Simulation summary

compound, space group, case, functional, computed VBM–CBM gap [eV], lab value
trigonal HgTe (mercury telluride), P3221, -, DD-r²SCANH, 1.40, "HgTe (F-43m): band gap = 0 eV (a semimetal, at an unstated temperature)"
Rb2InTiBr6, P21/c, -, r²SCAN+U+rVV10, 1.54, -
Bi2Ir2O7, Fd-3m, -0.75% biaxial strain in the (111) plane, PBEsol, 0.00, "unstrained Bi2Ir2O7 (Fd-3m): band gap = 0 eV (a metal, no gap)"
Ni0.667Ca0.333Nb2O6, Pbcn, random alloy, HSE06, 4.39, -